Computed values

DFT-PBEsol run on tetragonal Cs₂NaTaSe₄ (I4̄2m, tetragonal) finished: elastic stiffness coefficient c13 = 3.77 GPa, elastic stiffness coefficient c33 = 40.23 GPa, elastic stiffness coefficient c44 = 1.49 GPa, ν_VRH = 0.358
DFT-PBEsol run on D022 TiAl₃ (I4/mmm, tetragonal) finished: elastic stiffness coefficient c13 = 48.46 GPa, elastic stiffness coefficient c33 = 227.0 GPa, elastic stiffness coefficient c44 = 98.02 GPa, ν_VRH = 0.176, polycrystalline P-wave velocity = 8.261 km s⁻¹, polycrystalline shear wave velocity = 5.179 km s⁻¹; vs observed: C13 = 45.5 GPa (tetragonal, single crystal), C33 = 217.5 GPa (tetragonal, single crystal), C44 = 92 GPa (tetragonal, single crystal), Poisson's ratio = 0.196 (ultrasonic pulse echo)